First-principles data

ordered Rb0.5Li0.5NH2 (Pnma), free holes
functional: r2SCAN + SOC
Seebeck coefficient S at T = 900 K and doping concentration 1e+18 cm⁻³: 795 μV K⁻¹
Seebeck coefficient S at T = 900 K and doping concentration 1e+19 cm⁻³: 597 μV K⁻¹
Seebeck coefficient S at T = 900 K and doping concentration 1e+20 cm⁻³: 399 μV K⁻¹
Seebeck coefficient S at T = 900 K and doping concentration 1e+21 cm⁻³: 203 μV K⁻¹

Ta3Ru5B2 (P4/mbm)
functional: r2SCAN+rVV10
net magnetization: 0.00 μB per atom

MnPd3Zn4 (P4/mmm)
functional: r²SCAN
density of states within about 0.2 eV of the Fermi energy: 0.415 states/eV per atom
spin polarization ratio near the Fermi energy: -11.78 %
largest local magnetic moment (spin contribution): 3.516 μ_B

Ru7Pt (Fmm2)
functional: r²SCAN
cell length a: 5.433 angstrom
unit-cell parameter b: 8.599 angstrom
lattice parameter c: 9.415 angstrom
D_calc: 13.63 g/cm3
average nearest-neighbour interatomic distance: 2.646 angstrom
shortest Ru–neighbor distance in the first coordination shell: 2.640 angstrom

rocksalt magnesium monoxide, interstitial Ag diffusion, singly positive
functional: HSE
remark: this method missed its lab check
migration energy Em for 3D transport: 0.12 eV

Ba2PCl (R-3m)
functional: r2SCAN+rVV10
remark: without LO-TO splitting
maximum zone-center phonon frequency (no LO-TO splitting): 226 1/cm

ordered Ba0.75Sr0.25 (Cmmm)
functional: HISS
lowest optical-branch frequency at the BZ center (negative for an imaginary mode): 17.70 1/cm

Ag2Be5S6 (P-4m2)
functional: HSE
net magnetization: 0.00 μB per atom

BiGeTe3 (P-31m)
functional: r2SCAN+D4
exfoliation energy: 14.2 meV Å⁻²
exfoliation energy without dispersion correction: 4.08 meV Å⁻²

dibismuth tritelluride (C2)
functional: GFN1-xTB (tight binding)
volume: 30.5 Å³ per atom
lab value: Bi2Te3 (R-3m): volume 33.95 Å³/atom (diffraction)

ZrNi9Sn2 (P4/mmm)
functional: r²SCAN
density of states at the Fermi level: 0.32 per eV per atom

YPt2Zn2 (P21/m)
functional: r²SCAN
first-neighbor distance r(Pt–Zn): 2.52 angstrom
first-neighbor distance r(Y–Pt): 2.91 angstrom

ZrPdGa2 (Cmcm)
functional: r²SCAN
ε″ (interband, 0.5 eV): 14
ε″ (interband, 0.75 eV): 17
ε″ (interband, 1 eV): 22
ε″ (interband, 1.25 eV): 33
ε″ (interband, 1.5 eV): 29
ε″ (interband, 2 eV): 20

BaMg2LaCu (P4/mmm)
functional: SevenNet-l3i5 (machine-learned potential)
Voigt–Reuss–Hill shear modulus: 9.45 GPa
Hill Young's modulus EH: 25.43 GPa
second-order elastic constant C11: 49.68 GPa
second-order elastic constant C12: 9.88 GPa
second-order elastic constant C13: 12.42 GPa
second-order elastic constant C33: 86.66 GPa

Ag2Cu2O3 (I41/amd)
functional: r2SCAN+rVV10
D_calc: 7.13 g/cm3
energy of cohesion: 3.83 eV/atom

Nb14WPt (Cmmm)
functional: r²SCAN
Vzz(W): 29.7 ×10²¹ V/m²

Nb2RhAu (P4/mmm)
functional: r²SCAN
average Bader volume per Nb atom: 14.0 Å³
average Bader volume per Rh atom: 17.5 Å³
average Bader volume per Au atom: 19.7 Å³

lead potassium sulfate (R-3m), H interstitial (H(i))
functional: r2SCAN with HSE06 band edges
(+/-) CTL above the VBM: 4.17 eV
(+/-) CTL below the CBM: 1.89 eV

KBa4Sb3O12 (Im-3m)
functional: r²SCAN
me*: 0.43 m_e

Pd6CuAu2Zn3 (Cmmm)
functional: HSE
lowest optical-branch frequency at the BZ center (negative for an imaginary mode): 66.03 1/cm

Fe5Co2 (C2/m)
functional: MACE-MPA-0 (machine-learned potential)
remark: without LO-TO splitting
maximum zone-center phonon frequency (no LO-TO splitting): 278 1/cm

ordered LiTa0.5Nb0.5IrAl (P-4m2)
functional: r²SCAN
energy above hull (E_hull): 0.0 meV/atom
energy of cohesion: 5.62 eV/atom
D_calc: 10.45 g/cm3
formation energy E_f calculated with spin–orbit coupling (SOC): -0.753 eV/atom

RbK2AgO2 (Pnnm)
functional: r²SCAN
hole effective mass along a: 9.9 m_e
effective hole mass parallel to b: 12 m_e
mh* along c: 12 m_e

AuICl2 (Pnma)
functional: r2SCAN+rVV10
formation energy per atom: -0.32 eV/atom

PtO (P42/mmc), holes
functional: r2SCAN + SOC
remark: The undoped crystal's own electrons and holes change the coefficient by 10 μV/K or more up to 10²⁰ per cm³ at 300 K, up to 10²¹ at 600 K and up to 10²¹ at 900 K, and the second set's often at heavier doping and lower temperature too. Those values hang on the overlap, and on giving electrons and holes the same relaxation time. r2SCAN can close a real gap
peak τ-scaled power factor σS²/τ at 300 K under the constraint abs(S) ≥ 100 μV K⁻¹: 15 ×10¹⁰ W/(m K² s)

Ag4HClBr2 (P2/m)
functional: DFT-LDA
density of states within about 0.2 eV of the Fermi energy: 0.019 states/eV per atom

alpha-dicobalt silicide, He interstitial (He(i))
functional: r²SCAN
binding energy of a single interstitial He atom: -5.06 eV
excess volume of the cell with one added He atom over the pristine cell: 10.3 Å³
difference in total cell magnetic moment (with minus without one interstitial He atom): 0.74 μ_B

wolframite indium orthotantalate (P2/c), Ta-on-In antisite (Ta(In)), under the most favorable growth conditions for the defect
functional: r2SCAN with HSE06 band edges
formation energy at the VBM for charge state +2: -6.98 eV
formation energy at the VBM for charge state +1: -2.57 eV
formation energy at the VBM for charge state 0: 2.24 eV
formation energy at the VBM for charge state -1: 7.76 eV

YGe (I41/amd)
functional: r²SCAN
ε″ (interband, 3 eV): 15
ε″ (interband, 5 eV): 9.3

ordered Hf0.5Zr0.5Se1.75Te0.25 (Cm), at a pressure of 1.5 GPa
functional: rVV10
volume: 25.6 Å³ per atom

K2Fe2NpO6 (Cm)
functional: r2SCAN+U shifted to the HSE06 gap
n(589 nm, E ⊥ ab): 1.95
refractive index for 589 nm light polarised at an angle of 8° to the b-axis: 2.53
index of refraction at 8° to the a-axis for a wavelength of 589 nm: 2.70

C5H9N5S (P21/c)
functional: r2SCAN+rVV10
energy above hull (E_hull): 107 meV/atom
energy of cohesion: 4.47 eV/atom
D_calc: 1.62 g/cm3